Calculated properties

formula  symmetry  functional  remark  mean atomic volume [A^3/atom]  experiment
Mo₂Tl₂TeO₉  P2₁/c  r2SCAN+rVV10  -  16.1  -
InTl₂KBr₄  P2/m  PET-MAD-S 1.6 (machine-learned potential)  -  36.8  -
CaCoC2  Cc  r2SCAN  -  12.5  -
TaN  P-62m  SG4  -  11.2  volume 11.34 Å³/atom (diffraction)
Mg3AlSn4  Pmmm  PET-MAD-S 1.6 (machine-learned potential)  -  22.8  -
ScCuLiF₆  P4₂nm  r2SCAN  -  11.4  -
CoPSe  P2₁/c  r2SCAN  -  14.9  -
Rh₂HoLi  Fm-3m  r2SCAN  -  15.9  -
AgCdInSe3  C2221  r2SCAN  -  28.3  -
RuMg₃Y₄  P4/mmm  r2SCAN  -  25.7  -
Mg₂Cr₄CAs  P-3m1  r2SCAN  doubtful  15.5  -
CaPdIn3  I4mm  r2SCAN  -  24.5  -